Task: estimate the r2SCAN+rVV10 result for FrKSb3 (Fmmm).
Answer: volume 43.7 Å³ per atom

Q: What does EAM (force field) give for TiFeNiAl (F-43m) (+1.5% biaxial strain in the (001) plane)?
A: The volume is 14.0 Å³ per atom.

Task: estimate the MS0 result for magnesium fluosilicate (Fm-3m) (remark: doubtful).
Answer: hole effective mass m_h* harmonically averaged over directions 2.790 m0

Q: What does r²SCAN give for Gd3ONSe2 (C2/m)?
A: The n(Gd 5d) per atom summed over filled states is 1.6, the band center ε_5d − E_VBM of occupied Gd states is -2.61 eV, the n(Gd 4f) per atom summed over filled states is 7.1, the band center ε_4f − E_VBM of occupied Gd states is -3.53 eV, the n(O 2p) per atom summed over filled states is 4.8 and the band center ε_2p − E_VBM of occupied O states is -2.96 eV.

Task: estimate the r2SCAN and r2SCAN+rVV10 result for MgInGaTe4 (I-4).
Answer: maximum polar-mode LO frequency ω_LO 267 cm^-1

Task: estimate the r2SCAN with HSE06 band edges result for a N_O center in Ca2Al2Sn2O9 (Pbcn) (site 4c at 0 0.47 0.25, in the growth that favours it most).
Answer: charge-state +1 formation energy (E_F at the VB maximum) 1.52 eV, charge-state 0 formation energy (E_F at the VB maximum) 2.81 eV and charge-state -1 formation energy (E_F at the VB maximum) 5.70 eV

Task: estimate the RPA+ on HSE06's orbitals result for Zn interstitial migration in diamond-cubic elemental silicon (charge state 0) (remark: HSE06's gap at that k-point is only 0.18 eV in one structure, and the RPA is unsure at small gaps; The program warned of excitonic_instability and gap_may_close).
Answer: 3D migration barrier 0.95 eV

In experiments on SnS (Pnma), the bulk modulus is 36.6 GPa (synchrotron powder XRD under pressure).
Q: What does r2SCAN+rVV10 give for stannous sulfide (P212121)?
A: The compression modulus is 23 GPa.